DFT results

yttrium iron bromide YFeBr (space group P-3m1), double counting: following, kelvin: 600 by PBEsol+DMFT at 600 K => magnetic-ion PDOS normalized to the total DOS at the poorer DMFT gap edge (0 when the gap is absent or determined by a wide band) 0.0 %, electronic heat capacity coefficient by DMFT 13.2 mJ/(mol K²)
lanthanum gallium oxide La3GaO (space group Pm-3m) by PBEsol, quasi-harmonic to first order, at constant pressure, with the electrons' part, if any => Cp at 300 K (PBEsol) 121.0 J/(mol K)
lutetium copper oxide LuCuO2 (space group R-3m), element: Cu by PBEsol, harmonic, at constant volume => vibrational heat capacity at 298 K from PBEsol harmonic phonon calculations 81.6 J/(mol K)
melilite-type MnSr2Si2O7 by r2SCAN, quasi-harmonic to first order, at constant pressure, with the electrons' part, if any => heat capacity at constant pressure at 300 K (r2SCAN) 217 J/(mol K)
Ca-Mg-Bi compound CaMg2Bi2 (space group P-3m1) by DFT (PBEsol) => lowest q = 0 optical phonon frequency ν_opt (minus sign if imaginary) 57.57 cm⁻¹, αV/3 (300 K) 15.53 10⁻⁶/K, basal-plane linear expansion coefficient α⊥ at 300 K 13.61 10⁻⁶/K, CTE ∥ c at 300 K 19.37 10⁻⁶/K, average Grüneisen parameter at 300 K 1.317, heat capacity at 300 K under constant pressure 121.60 J/(mol K)
hexagonal zinc sulphide (ZnS), at 5 GPa by PET-OMAD-S (machine-learned potential) => lowest q = 0 optical phonon frequency ν_opt (minus sign if imaginary) 62.90 cm⁻¹, αV/3 (300 K) 3.997 10⁻⁶/K, basal-plane linear expansion coefficient α⊥ at 300 K 1.569 10⁻⁶/K, CTE ∥ c at 300 K 8.855 10⁻⁶/K, average Grüneisen parameter at 300 K 0.582, heat capacity at 300 K under constant pressure 44.28 J/(mol K) [experiment: ZnS (F-43m) at ambient pressure: heat capacity 46 J/(mol K) (298.15 K, evaluated table of thermochemical data); ZnS (wurtzite 2H, P63mc) at ambient pressure: linear thermal expansion coefficient 6.2 10⁻⁶/K (298 K, average coefficient); ZnS (zincblende, F-43m) at ambient pressure: Grüneisen parameter -0.14 (low-temperature limit, from thermal expansion)]
protactinium germanide PaGe3 (space group Pm-3m) by PBEsol, quasi-harmonic to first order, at constant pressure, with the electrons' part, if any => Cp at 300 K (PBEsol) 99.6 J/(mol K)
ArNi2F6 (space group Fd-3m) by PBEsol, harmonic => ω_upper/ω_lower for the first phonon band gap (PBEsol, 1 if none) 1, E_ZPE from PBEsol phonons 50.4 meV/atom, S_vib (298 K, PBEsol) 225.0 J/(mol K), vibrational heat capacity at 298 K from PBEsol harmonic phonon calculations 189.9 J/(mol K)
2H-CuGaO2 (space group P63/mmc) by DFT (PBEsol) => lowest q = 0 optical phonon frequency ν_opt (minus sign if imaginary) 54.30 cm⁻¹, αV/3 (300 K) 6.747 10⁻⁶/K, basal-plane linear expansion coefficient α⊥ at 300 K 9.217 10⁻⁶/K, CTE ∥ c at 300 K 1.805 10⁻⁶/K, average Grüneisen parameter at 300 K 1.082, heat capacity at 300 K under constant pressure 78.20 J/(mol K)
Mo-Re compound MoRe (space group Pm-3m) by PBEsol with the coupling to phonons => Sommerfeld coefficient 11.41 mJ/(mol K²) [experiment: Mo0.5Re0.5 (alloy, bcc, Im-3m): Sommerfeld coefficient 4.4 mJ/(mol K²) (heat capacity)]
barium platinum iridium nitride Ba2PtIrN2 (space group P4/mmm) by r2SCAN, harmonic, at constant volume => harmonic heat capacity CV at 298 K (r2SCAN) 126.6 J/(mol K)
Ba-Pd-Bi compound BaPdBi (space group P63/mmc) by PBEsol, harmonic, at constant volume => vibrational heat capacity at 298 K from PBEsol harmonic phonon calculations 73.5 J/(mol K)
Ti4KC2O3 (space group P63/mmc), element: K by PBEsol, harmonic => ω_upper/ω_lower for the first phonon band gap (PBEsol, 1 if none) 1.04, E_ZPE from PBEsol phonons 69.7 meV/atom, S_vib (298 K, PBEsol) 164 J/(mol K), vibrational heat capacity at 298 K from PBEsol harmonic phonon calculations 188 J/(mol K), mean vibration frequency ⟨ω⟩ of potassium atoms with the PBEsol functional 180 cm⁻¹, DFT-PBEsol per-axis ⟨u²⟩^(1/2) of K at T = 298 K 0.085 Å
Yb-Cd-Sn compound YbCdSn (space group P-62m) by PBEsol, quasi-harmonic to first order, at constant pressure, with the electrons' part, if any => Cp at 300 K (PBEsol) 76.8 J/(mol K)
rock-salt sodium iodide (NaI) by PET-OMAD-S (machine-learned potential) => αV/3 (300 K) 44.25 10⁻⁶/K, average Grüneisen parameter at 300 K 1.685, heat capacity at 300 K under constant pressure 52.30 J/(mol K), absolute entropy at 298.15 K 99.10 J/(mol K) [experiment: linear thermal expansion coefficient 48 10⁻⁶/K (NaCl type), Grüneisen parameter 1.71 (283 K), heat capacity 54.4 J/(mol K) (289 to 372 K), standard entropy 98.5 J/(mol K) (298 K)]
half-Heusler SnIrTa, element: Sn by PBEsol, harmonic => ω_upper/ω_lower for the first phonon band gap (PBEsol, 1 if none) 1.07, E_ZPE from PBEsol phonons 28.4 meV/atom, S_vib (298 K, PBEsol) 103.8 J/(mol K), vibrational heat capacity at 298 K from PBEsol harmonic phonon calculations 71.4 J/(mol K), mean vibration frequency ⟨ω⟩ of tin atoms with the PBEsol functional 166 cm⁻¹, DFT-PBEsol per-axis ⟨u²⟩^(1/2) of Sn at T = 298 K 0.062 Å
Ru-Pt compound Ru2Pt (space group P-3m1) by DFT (PBEsol) => absolute entropy at 298.15 K 98.16 J/(mol K)
K5Na3S4 (space group P-43m) by PET-OMAD-S (machine-learned potential) => αV/3 (300 K) 29.99 10⁻⁶/K, average Grüneisen parameter at 300 K 1.496, heat capacity at 300 K under constant pressure 299.4 J/(mol K), absolute entropy at 298.15 K 457.0 J/(mol K)
Nb-Ga compound Nb5Ga13 (space group Cmmm) by PBEsol, quasi-harmonic to first order, at constant pressure, with the electrons' part, if any => Cp at 300 K (PBEsol) 434 J/(mol K)
Sr4H4Br3Cl (space group I4mm) by DFT (PBEsol) => mean electronic dielectric constant ε∞ 4.009, αV/3 (300 K) 21.49 10⁻⁶/K, average Grüneisen parameter at 300 K 1.615, heat capacity at 300 K under constant pressure 230.9 J/(mol K), absolute entropy at 298.15 K 346.6 J/(mol K), isotropically averaged refractive index n(λ → ∞) 2.002
B3 magnesium selenide (MgSe) by PET-OMAD-S (machine-learned potential) => αV/3 (300 K) 5.959 10⁻⁶/K, average Grüneisen parameter at 300 K 0.541, heat capacity at 300 K under constant pressure 46.32 J/(mol K), absolute entropy at 298.15 K 69.32 J/(mol K) [experiment: MgSe (rock salt, Fm-3m): heat capacity 47.98 J/(mol K) (298 K), standard entropy 62.76 J/(mol K) (298 K)]
YScO3 (space group R3c) by PBEsol, harmonic => ω_upper/ω_lower for the first phonon band gap (PBEsol, 1 if none) 1.09, E_ZPE from PBEsol phonons 62.4 meV/atom, S_vib (298 K, PBEsol) 94.0 J/(mol K), vibrational heat capacity at 298 K from PBEsol harmonic phonon calculations 98.5 J/(mol K)
CsCl-type TlCa by PET-OMAD-S (machine-learned potential) => αV/3 (300 K) 21.20 10⁻⁶/K, average Grüneisen parameter at 300 K 1.525, heat capacity at 300 K under constant pressure 50.14 J/(mol K), absolute entropy at 298.15 K 96.10 J/(mol K)
Mg2Si (space group Fm-3m) by PET-OMAD-S (machine-learned potential) => αV/3 (300 K) 13.39 10⁻⁶/K, average Grüneisen parameter at 300 K 1.180, heat capacity at 300 K under constant pressure 68.55 J/(mol K), absolute entropy at 298.15 K 77.19 J/(mol K) [experiment: linear thermal expansion coefficient 14.8 10⁻⁶/K (CaF2 type), Grüneisen parameter 1.32 (high-temperature value, thermal expansion), heat capacity 67.86 J/(mol K) (C1 type, 298 K), standard entropy 18 cal/(mol K) (298 K)]
CrLi2O2F (space group P-3m1) by harmonic phonons (r2SCAN+U, with PBEsol+U's Born charges) => r2SCAN+U harmonic constant-volume heat capacity at 298 K 113.4 J/(mol K)
ilmenite potassium metaantimonate (KSbO3) by PBEsol, harmonic => ω_upper/ω_lower for the first phonon band gap (PBEsol, 1 if none) 1.25, E_ZPE from PBEsol phonons 61.9 meV/atom, S_vib (298 K, PBEsol) 109.0 J/(mol K)
La-Th compound LaTh (space group Fd-3m) by PBEsol, quasi-harmonic to first order, at constant pressure, with the electrons' part, if any => Cp at 300 K (PBEsol) 52.4 J/(mol K)
magnesium iridium germanide MgIrGe (space group Pnma), element: Ge by a learned potential, harmonic, on a structure that the potential relaxed and DFT didn't => MLIP ratio of the top to the bottom of the first phonon gap (1 if gapless) 1, vibrational zero-point energy calculated with a machine learning force field 33.5 meV/atom, vibrational entropy at 298 K from a machine-learning potential 97.2 J/(mol K), Ge phonon band center (MLIP) 202 cm⁻¹, single-axis rms vibrational amplitude of germanium at 298 K with a machine learning interatomic potential 0.080 Å
NiRhP (space group P4/nmm) by PBEsol, harmonic => ω_upper/ω_lower for the first phonon band gap (PBEsol, 1 if none) 1.14, E_ZPE from PBEsol phonons 44.0 meV/atom, S_vib (298 K, PBEsol) 78.3 J/(mol K), vibrational heat capacity at 298 K from PBEsol harmonic phonon calculations 66.3 J/(mol K)
barium technetium antimonide BaTc4Sb12 (space group Im-3) by a learned potential, quasi-harmonic to first order, at constant pressure, on a structure that the potential relaxed and DFT didn't => molar heat capacity Cp at 300 K using a machine-learning force field 415 J/(mol K)
B2 AgSc (space group Pm-3m) by PET-OMAD-S (machine-learned potential) => αV/3 (300 K) 15.25 10⁻⁶/K, average Grüneisen parameter at 300 K 1.894, heat capacity at 300 K under constant pressure 49.28 J/(mol K), absolute entropy at 298.15 K 80.96 J/(mol K)
zirconium diarsenide (ZrAs2) (space group P4/nmm) by r2SCAN, harmonic => ω_upper/ω_lower of the lowest phonon gap (r2SCAN, 1 if none) 1, zero-point vibrational energy (ZPVE) from the r2SCAN meta-GGA 30.2 meV/atom, r2SCAN vibrational entropy at 298 K 98.4 J/(mol K)